Q: What does r²SCAN give for Al2B3P5 (Imm2)?
A: The wavenumber of the lowest-lying optical phonon at the Brillouin zone centre (negative if imaginary) is 123.2 cm⁻¹, the mean κ_lat (T = 300 K) is 66.49 W/m·K and the isotopically pure lattice thermal conductivity κ_pure at 300 K, averaged over x, y and z is 67.71 W/m·K.

Q: What does GGA-PBEsol give for VTiO4 (#26) (+1.5% biaxial strain in the (001) plane)?
A: The calculated energy band gap is 0.00 eV.

Task: estimate the HSE result for Nd2ONCl (#156) (remark: 4f levels left out).
Answer: calculated energy band gap 3.49 eV

Task: estimate the r²SCAN result for Mn2Sr3O7 (#139).
Answer: magnetic moment 0.00 μB/atom

Task: estimate the r²SCAN+U result for Ba2FeB2O6 (#2) (at 300 K).
Answer: phonon thermal conductivity along the a axis 2.8 W/m·K, lattice contribution to the b-axis thermal conductivity 2.5 W/m·K and κ_lat (c axis) 1.8 W/m·K

Task: estimate the r²SCAN result for Bi2Sn2Ca (#166) (-3% biaxial strain in the (10-10) plane).
Answer: ε_zz (z normal to the (10-10) plane) 2.185 %

Task: estimate the r²SCAN result for Pt2Zn13 (P-1).
Answer: ρλ product along the least favorable axis 17.4 ×10⁻¹⁶ Ω m²

Q: What does r²SCAN+rVV10 give for PaH2I2 (#166)?
A: The μ_0M is 0.10 T and the spin polarization P at the Fermi energy is 100 %.

Task: estimate the v2-sregTM result for ordered GeS0.5Se0.25Te0.25 (#99).
Answer: directionally averaged hole effective mass (harmonic mean) 0.132 m_0

Q: What does r²SCAN give for Sn4RhNiLa2 (#38)?
A: The absorption cross section per unit volume of a small sphere in water from 400 to 700 nm is 16 μm²/μm³ and the absorption cross section per unit volume of a small sphere in water from 700 to 1350 nm is 7.5 μm²/μm³.

Task: estimate the r²SCAN result for SnGaAg2La (#129).
Answer: absorption cross section per unit volume of a small sphere in water from 400 to 700 nm 20 μm²/μm³ and absorption cross section per unit volume of a small sphere in water from 700 to 1350 nm 7.1 μm²/μm³

Q: What does r²SCAN+rVV10 give for SrSb2 (Pnma)?
A: The density of states at the Fermi level with spin-orbit coupling is 0.13 per eV per atom.

Task: estimate the r²SCAN result for PtMnHf2 (#123).
Answer: (V_xx − V_yy)/V_zz at the Mn site 0.00

Task: estimate the r²SCAN+rVV10 result for Ag2Zr5Sb (#140).
Answer: E_f -0.23 eV/atom

Task: estimate the r²SCAN+rVV10 result for C11H14N2O2 (#15).
Answer: rigidity modulus 8.6 GPa, elastic modulus (E) 21.8 GPa, ν 0.27, volumetric mass density 1.39 g cm⁻³, incompressibility K 15.5 GPa and elastic anisotropy (universal index) 0.42

Q: What does r²SCAN give for C4H14Cl2CoN2O6 (#14)?
A: The V/N is 10.1 Å3/atom.
In experiments on it, the volume is 10.00 Å³/atom (120 K, diffraction).

Task: estimate the r²SCAN result for a defect pair of Mg on the Hf site and H in an interstitial position (Mg(Hf)–H(i)) in polar orthorhombic hafnium oxide (#29).
Answer: metastable charge-state transition level (-/0) referenced to the VBM 0.22 eV, metastable charge-state transition level (2-/-) referenced to the VBM 4.96 eV and metastable charge-state transition level (3-/2-) referenced to the VBM 2.40 eV

Q: What does r²SCAN with HSE06 band edges give for Mn on the In site (Mn(In)) in yttrium indium oxide (#185) (in the growth that favours it most) (remark: further charges may be stable)?
A: The defect formation energy ΔH_D,q (q = -1, E_F = E_V) is 3.33 eV.

Task: estimate the DD-r²SCANH+SOC result for barium diselenide (#15).
Answer: calculated minimum direct band gap 2.058 eV

Task: estimate the r²SCAN shifted to the HSE06 gap result for UEr2Ca3N6 (#12).
Answer: refractive index n (λ → ∞) 2.52, ε_∞ 6.33, refractive index n (λ = 589 nm) 2.70, long-wavelength birefringence 0.118, refractive-index anisotropy at 589 nm 0.154 and constringence 9.0

Task: estimate the r²SCAN result for Al3Au2NiZr3 (#189).
Answer: Im ε_inter at ħω = 0.5 eV 39, Im ε_inter at ħω = 0.75 eV 55, Im ε_inter at ħω = 1 eV 51, Im ε_inter at ħω = 1.25 eV 33, Im ε_inter at ħω = 1.5 eV 24 and Im ε_inter at ħω = 2 eV 24

Q: What does r²SCAN give for zircon-type TmAsO4?
A: The E_f is -2.64 eV/atom.

Task: estimate the r²SCAN result for ordered In0.25Al0.75As0.25Sb0.75 (#160).
Answer: electron band mass 0.09 m_0

Task: estimate the r²SCAN result for Cu3PdCa2As4 (#115).
Answer: ρλ product along the least favorable axis 23.4 ×10⁻¹⁶ Ω m²

Task: estimate the r²SCAN+rVV10 shifted to the HSE06 gap result for NbNaRb2Se4 (#70).
Answer: refractive index at 589 nm for light polarized along a 2.31, refractive index along the b axis at 589 nm 2.32 and RI at 589 nm (along c) 2.28

Task: estimate the r²SCAN+U result for Ni2CuF6 (#12).
Answer: hull distance 75 meV atom⁻¹ and volumetric mass density 4.81 g cm⁻³

Task: estimate the r²SCAN+U result for claudetite II (As2O3) (P21/c).
Answer: magnetic moment 0.00 μB/atom

Task: estimate the r²SCAN result for Ga2Eu (#191).
Answer: orbital-resolved DOS at E_F for Eu 5d (eV⁻¹ per Eu atom) 0.48, orbital-resolved DOS at E_F for Eu 4f (eV⁻¹ per Eu atom) 1.63, orbital-resolved DOS at E_F for Ga 4s (eV⁻¹ per Ga atom) 0.007 and orbital-resolved DOS at E_F for Ga 4p (eV⁻¹ per Ga atom) 0.34

Task: estimate the r²SCAN+rVV10 result for CHN5O3 (Cc).
Answer: V/N 10.6 Å3/atom
As measured, it has a volume of 11.22 Å³/atom (173 K, diffraction).

Task: estimate the r²SCAN+rVV10 result for Dy2CdS4 (Fd-3m) (at 600 K).
Answer: κ_L 2.6 W/m·K, lattice thermal conductivity without isotope scattering 2.6 W/m·K, lattice thermal conductivity at a crystallite size of 100 nm 1.5 W/m·K, phonon thermal diffusivity D_ph 1.6 mm²/s, isochoric volumetric heat capacity 1.62 MJ/(m³ K) and anharmonic linewidth/frequency (heat-capacity-weighted, %) 3.9

Q: What does r²SCAN give for the (001) surface of YBiO4 (P2/c) (ending in O over O and YBi)?
A: The surface relaxation Δz of the outer O atoms (relative to the slab center, outward positive) is -1.22 Å.

Q: What does GGA-PBEsol give for Ba4GeS5 (#79)?
A: The calculated minimum direct band gap is 2.104 eV.